First-principles data

zinc-blende boron monoarsenide, Cr$_{i}$ migration, charge state 0 / RPA+ on HSE06's orbitals (remark: At the highest saddle the closed shell isn't the lowest electronic state; If the spin changes on the way, to 4 unpaired electrons, the barrier in r2SCAN could be as low as 1.86 eV; If the spin changes on the way, to 4 unpaired electrons, the barrier in HSE06 could be as low as 1.51 eV; If the spin changes on the way, to 2 unpaired electrons, the barrier in r2SCAN in the smaller cell could be as low as 2.58 eV; HSE06's own value at that k-point differs by 0.35 eV from that with the cell's usual sampling, so the defect's levels disperse or its state differs; this method missed its lab check) / E$_m$ (3D) 3.47 eV
CdIn2F4 in I4/mmm / r2SCAN+rVV10 / energy above hull (E$_{hull}$) 0.0 meV atom⁻¹ / E$_{coh}$ per atom 3.62 eV atom⁻¹ / density 6.13 g cm⁻³
Sr$_2$CuIrIn$_4$ intermetallic in Amm2 / r2SCAN meta-GGA / min. optical phonon freq. at Γ (imag. as negative) 69.07 1/cm
rock-salt lithium hydride / r2SCANh (remark: of the electrons alone, at long wavelengths) / refractive index n 1.95 / double refraction 0.000; vs experimental value: refractive index = 1.9 (prism indices at 436-589 nm extrapolated to infinite wavelength)
AuAlCr4S8 in F-43m, at 300 K / r2SCAN meta-GGA / force from third-order IFCs as % of that from second-order IFCs at classical thermal displacements 17 / percent of heat-carrying phonon scattering due to four-phonon processes 17 / off-diagonal contribution to lattice thermal conductivity in percent 4
La6Fe2Au in Immm / r2SCAN meta-GGA / average volume per atom 29.2 Å^3/atom
Ce1 Na8 O18 Si6 in R$\bar{3}$m, holes / r2SCAN+SOC (remark: The holes are so heavy that they may hop rather than move in bands, which the calculation assumes) / Seebeck coefficient at 900 K and a carrier concentration of 1e+18 cm⁻³ 851 uV/K / Seebeck coefficient at 900 K and a carrier concentration of 1e+19 cm⁻³ 653 uV/K / Seebeck coefficient at 900 K and a carrier concentration of 1e+20 cm⁻³ 454 uV/K / Seebeck coefficient at 900 K and a carrier concentration of 1e+21 cm⁻³ 256 uV/K
CsRb2Na3Bi2 in R-3m / MACE-MPA-0 (machine-learned potential) / min. optical phonon freq. at Γ (imag. as negative) 23.12 1/cm
WPdPt$_{14}$ intermetallic in P4/mmm / r2SCAN meta-GGA / mean imaginary part of the interband dielectric function from 800 to 2500 nm 83
Hf$_2$CoAs$_2$ (hafnium cobalt arsenide) in P6$_3$/mmc / r2SCAN meta-GGA / d$_{NN}$(Co–As) 2.30 Å / d$_{NN}$(Hf–As) 2.71 Å
BaSeO$_4$ (barium selenate) in I4$_1$/a / r2SCAN meta-GGA / main component V$_{zz}$ of the EFG tensor at Ba -2.66 ×10²¹ V/m² / asymmetry parameter of the electric field gradient at Ba 0.00 / Ba quadrupolar coupling constant C$_Q$ (absolute value) 15.2 MHz / Ba NQR frequency ν$_{NQR}$ (highest line) 7.60 MHz / main component V$_{zz}$ of the EFG tensor at Se 0.53 ×10²¹ V/m² / asymmetry parameter of the electric field gradient at Se 0.00
Mg$_3$Pt$_4$Al$_7$ intermetallic in C2/m / r2SCAN meta-GGA / unscreened intraband plasma energy 4.79 eV / minimum unscreened plasma energy over polarizations 3.78 eV / position of the lowest plasmon resonance 17.12 eV / plasmonic quality factor −ε$_1$/ε$_2$ at 633 nm 0.70 / solar energy absorption of an opaque layer 28 % / T$_{lum}$ (film thickness 10 nm) 22 %
Na3LiH4 in Cmmm / HSE06 hybrid DFT / calculated bandgap energy 4.72 eV
SrPbI$_4$ (strontium lead iodide) in P2/m / r2SCAN+rVV10 / average Bader charge of Sr 1.53 e / average Bader charge of Pb 1.01 e / average Bader charge of I -0.63 e
Ti$_4$ZnAl$_4$ intermetallic in I4/mmm / r2SCAN meta-GGA / avg. Bader vol. (Ti) 13.5 Å³ / avg. Bader vol. (Zn) 19.0 Å³ / avg. Bader vol. (Al) 17.4 Å³
YbRh$_6$As$_4$ (ytterbium rhodium arsenide) in P$\bar{6}$m2 / r2SCAN meta-GGA / ρλ along the worst axis 19.9 ×10⁻¹⁶ Ω m² / spin polarization P of the electric current 7 %
cubic molybdenum(VI) fluoride / r2SCAN+rVV10 / energy above hull (E$_{hull}$) 46 meV atom⁻¹ / E$_{coh}$ per atom 4.28 eV atom⁻¹ / density 2.76 g cm⁻³; vs experimental value: density = 2.88 g/cm³ (cubic, 278 K)
SrRhPtSi2 in I-4m2 / r2SCAN meta-GGA / D(E$_F$) with spin-orbit interaction 0.56 per eV per atom
Ba$_8$Mn$_8$O$_{23}$ (barium manganese oxide) in Amm2 / r2SCAN+U / slope of E$_g$ versus pressure 9.4 meV/GPa / calculated V(dE_g/dV) -0.93 eV / relative change in magnetic moment per unit volumetric strain, (dM/M)/(dV/V) 0.31 / B 99.1 GPa
rhombohedral Ca$_2$Pt$_3$O$_8$(0001) on a cubic ZrO$_2$(111) substrate / r2SCAN+rVV10 / separation work 0.51 J/m² / minimum distance across the interface d$_{min}$ 2.38 Å / interfacial dipole -0.48 eV
PbSn$_3$Te$_4$ (lead tin telluride) in Cmmm / HSE06+SOC / σ$_c$/τ (undoped, 300 K) 0.79 ×10¹⁸ per Ω m s / σ$_c$/τ (undoped, 600 K) 2.5 ×10¹⁸ per Ω m s / σ$_c$/τ (undoped, 900 K) 5.6 ×10¹⁸ per Ω m s
NaTa$_3$O$_8$ (sodium tantalum oxide) in Ibam, magnesium-for-sodium substitution, optimal growth conditions for forming the defect / r2SCAN with HSE06 band edges / formation energy in the +1 charge state with the Fermi level at the valence band maximum -2.57 eV / formation energy in the 0 charge state with the Fermi level at the valence band maximum 1.65 eV
CaScCo$_4$ intermetallic in F$\bar{4}$3m / r2SCAN meta-GGA / magnetization M 0.82 μB/atom
LaMoO$_4$ (lanthanum molybdenum oxide) in C2/c / r2SCAN+U / Λ$_{50}$ (r2SCAN+U phonon BTE, 300 K) 15.1 nm / four-phonon scattering fraction for heat-carrying modes at 300 K from the Boltzmann transport equation with r2SCAN+U 8.4 %
HgMg2Zn2SeTe4 in Cm / DFT (PBEsol) / average volume per atom 30.1 Å^3/atom
Ge1 In2 N4 Zn1 in Pmn2$_1$, temperature: 900, bands: hse06, carriers: electrons, doping: 19 / phonons at Γ and the response to a field (r2SCAN) / relative permittivity ε$_r$ (static, AMSET input) 11.9 / effective PO phonon energy ħω_PO 73 meV
Fe$_4$Ru$_8$Ga$_3$Ge (iron ruthenium gallium germanide) in R$\bar{3}$m / r2SCAN meta-GGA / number of electrons in occupied 4p states per Ga atom 2.3 / barycentre of the filled part of the Ga 4p band referenced to the Fermi energy -3.88 eV / number of electrons in occupied 4s states per Ge atom 1.3 / barycentre of the filled part of the Ge 4s band referenced to the Fermi energy -9.99 eV / number of electrons in occupied 4p states per Ge atom 2.8 / barycentre of the filled part of the Ge 4p band referenced to the Fermi energy -4.63 eV
Zn4In2O7 in P63/mmc / r2SCAN meta-GGA / bulk modulus 151 GPa
amorphous ZrO2, Na on Zr's site, mean over sites / HSE06 hybrid DFT (remark: this method missed its lab check; a learned potential made the glass) / vertical (Franck–Condon) -2 → -3 transition level above the VBM 3.67 eV / vertical charge transition level below the CBM, charge -2 to -3 1.54 eV
Ta3Nb2CrC6 in P3m1, Mn substituting for Cr, 1 in 4 / optPBE-vdW / density of states within about 0.4 eV of the Fermi energy 0.387 states/eV per atom / spin polarization near the Fermi level 6.23 % / net spin magnetic moment per cell 7.578 μB / largest local spin magnetic moment μ$_{spin}$ 2.146 μB
As7 Ge1 Si8 in P2/m / r2SCAN meta-GGA / E$_f$ -0.09 eV atom⁻¹
La$_5$Mg$_4$Ga$_4$ intermetallic in I4/m / r2SCAN meta-GGA / plasma frequency 2.27 eV / root-mean-square Fermi velocity 2.93 ×10⁵ m/s / ρ$_{0λ}$ product 30.8 ×10⁻¹⁶ Ω m² / plasma frequency along the direction where it is lowest 2.10 eV / maximum Drude plasma frequency 2.57 eV / ρλ product along the best axis 24.4 ×10⁻¹⁶ Ω m²